- Ca(VO)2(PO4)2 (space group Fdd2), at 600 K: r2SCAN+U phonon frequency below which 50% of the heat is carried 76 cm^-1, phonon frequency below which 90% of the heat is carried 819 cm^-1
- Cd3PCl3 (space group Pm): PBEsol (remark: doubtful) orientationally averaged electronic relative permittivity εr,∞ 4.398, n∞ (orientational average) 2.097
- EuIrSn2 (001) (space group Cmcm, No. 63), 3.7 Å slab: HSE06 calculated electronic band gap 0.0 eV
- CoSc2O (space group R-3m, No. 166), -3% [0001] uniaxial strain, lateral dimensions fixed: HSE06 calculated electronic band gap 0.0 eV
- PbTiAs2O8 (space group C2/m), +3% biaxial strain in the (010) plane: LC-ωPBE calculated Eg (direct) 9.800 eV
- ZrNiSi (space group Pnma, No. 62), neutral Zr-on-Ni antisite (Zr_Ni), pure-element reservoirs, 24-atom supercell: r²SCAN formation enthalpy 2.7 eV
- Fr3VCl6·4H2O (space group Immm): r2SCAN+U saturation magnetisation μ_0M_s 0.050 T
- Tl2SrVCl6 (space group R-3, No. 148): r2SCAN+U+rVV10 avg. Bader charge (Tl) 0.77 e, avg. Bader charge (Sr) 1.62 e, avg. Bader charge (V) 1.46 e, avg. Bader charge (Cl) -0.77 e
- Y3RhSi3 (space group C2/m, No. 12): r²SCAN partial DOS of Y 4d states at EF per eV and Y atom 0.69, partial DOS of Rh 4d states at EF per eV and Rh atom 0.55, partial DOS of Si 3p states at EF per eV and Si atom 0.25
- Ti5GeSb2 (space group C2/c, No. 15), Si replacing Ge (Si_Ge), site fraction 1/4: HSEsol electronic density of states near the Fermi level (within about 0.4 eV) 0.544 states/eV per atom
- K2In2SnO6 (space group C2/m): r²SCAN Vzz(K) -4.04 ×10²¹ V/m², asymmetry parameter η of the K EFG tensor 0.12, K quadrupolar coupling constant CQ (absolute value) 5.90 MHz, highest NQR transition frequency for K 2.96 MHz, Vzz(In) 7.69 ×10²¹ V/m², asymmetry parameter η of the In EFG tensor 0.12
- La2ZnSi (space group Fm-3m, No. 225), same cell size and shape as La2AgSi: WC electronic density of states near the Fermi level (within about 0.2 eV) 0.727 states/eV per atom, mean Fermi speed 3.567 10⁵ m/s
- LaPO4 (space group I41/a): PBEsol frequency of the lowest Γ-point optical mode (negative values denote imaginary frequencies) 98.22 cm^-1, orientationally averaged electronic relative permittivity εr,∞ 3.814, n∞ (orientational average) 1.953, birefringence Δn (ne − no) -0.001; vs measured: LaPO4 (monazite, P21/c): refractive index = 1.84 (at 589 nm, greatest principal value)
- non-crystalline Si0.61Li0.25B0.14O1.555: r2SCAN+rVV10 (remark: a learned potential made the glass; this method failed its lab check; its conductivities tend to be low) Allen–Feldman (AF) thermal conductivity at T = 300 K 0.911 W m⁻¹ K⁻¹, α(300 K) 0.472 mm²/s
- Ba5Ga2As6 (space group Pbam, No. 55): r2SCAN+rVV10 Vzz(Ga) 7.91 ×10²¹ V/m², asymmetry parameter η of the Ga EFG tensor 0.14, Ga quadrupolar coupling constant CQ (absolute value) 32.7 MHz, highest NQR transition frequency for Ga 16.4 MHz
- MnFePtNi9 (space group P4mm, No. 99), -3.6% biaxial strain parallel to (001), zero out-of-plane strain: PBEsol electronic density of states near the Fermi level (within about 0.4 eV) 1.205 states/eV per atom, spin polarization P close to the Fermi level -17.42 %, highest spin moment of any atom 2.881 μ_B, strain energy 47.45 meV/atom, mean in-plane stress σ∥ (positive = tensile) -21.04 GPa
- O3-LCO, +1.2% uniaxial deformation along [1-100]: r²SCAN frequency of the lowest Γ-point optical mode (negative values denote imaginary frequencies) 233.9 cm^-1, lattice thermal conductivity (κxx + κyy + κzz)/3 at 300 K 29.97 W m⁻¹ K⁻¹, lattice contribution to the thermal conductivity normal to the c axis at 300 K 40.97 W m⁻¹ K⁻¹, c-axis phonon thermal conductivity κph at T = 300 K 7.968 W m⁻¹ K⁻¹, direction-averaged lattice contribution to the thermal conductivity at 300 K with every element isotopically pure 30.61 W m⁻¹ K⁻¹; vs measured: unstrained LiCoO2 (R-3m): thermal conductivity = 4 W/(m K) (polycrystal, 280 K, steady-state)
- CaLaMg10 (space group Pmmm, No. 47): r²SCAN partial DOS of Ca 3d states at EF per eV and Ca atom 0.66, partial DOS of La 5d states at EF per eV and La atom 1.63, partial DOS of La 4f states at EF per eV and La atom 0.090
- NbCu3 (space group I4/mmm): PET-OMAD-S (machine-learned potential) mean atomic volume 13 Å^3/atom
- RbBaNpO4 (space group I4mm, No. 107): r2SCAN+U mean atomic volume 19 Å^3/atom
- SrCaAuBi (111) (space group F-43m, No. 216), terminated by a half layer of Au, with Ca beneath, from the bulk band edges: r2SCAN+rVV10 surface ionization potential (IP) 3.3 eV
- Li2Ni2Ga3 (001) (space group C2/m, No. 12), without spin polarization: r²SCAN specific surface energy 0.6 J m-2
- La3Pt4Sb4 (space group Immm, No. 71): r²SCAN real part of the relative permittivity at 633 nm 4.2, imaginary dielectric function ε2(633 nm) 15
- ZrTiS6 (space group Pm, No. 6), strained +1.8% in shear between [010] and [001]: r2SCAN+D3(BJ) frequency of the lowest Γ-point optical mode (negative values denote imaginary frequencies) 67.60 cm^-1
- C10H8HgI2N2S2 (space group C2/c, No. 15): r2SCAN+rVV10 Vzz(N) -6.75 ×10²¹ V/m², N quadrupolar coupling constant CQ (absolute value) 3.33 MHz, highest NQR transition frequency for N 2.64 MHz, Vzz(S) -24.9 ×10²¹ V/m², asymmetry parameter η of the S EFG tensor 0.79
- MgHgS2 (space group Pna2_1, No. 33): r²SCAN calculated Eg^dir 1.80 eV, calculated energy gap including spin-orbit interaction 1.78 eV
- RuIr5 (space group Cmmm): r²SCAN modulus of rigidity 245 GPa, modulus of elasticity in tension 604 GPa, ν 0.23, ρ_calc 20.9 g/cm³, bulk modulus under hydrostatic loading 374 GPa, universal elastic anisotropy index 0.19
- GaOF (space group Pmmn, No. 59): r2SCAN+rVV10 Ga 4s orbital occupancy per atom 0.5, band center ε_4s − E_VBM of occupied Ga states -5.92 eV, Ga 4p orbital occupancy per atom 0.6, band center ε_4p − E_VBM of occupied Ga states -3.90 eV, O 2p orbital occupancy per atom 4.9, band center ε_2p − E_VBM of occupied O states -2.22 eV
- BaYbAgS3 (space group C2/m, No. 12): r²SCAN absolute value of the spin moment μS at the Yb site (SOC included) 0.55 μ_B
- La3TiAs5 (space group P6_3/mcm, No. 193): r²SCAN modulus of rigidity 40.8 GPa, modulus of elasticity in tension 103 GPa, ν 0.27, ρ_calc 6.62 g/cm³, bulk modulus under hydrostatic loading 73.3 GPa, universal elastic anisotropy index 0.05
- Cu2CdGeS3Se (space group Cm, No. 8): PET-OMat-S (machine-learned potential) bulk modulus B0 65 GPa
- TiIr/c-BN(110): r²SCAN interfacial energy 2.87 J m-2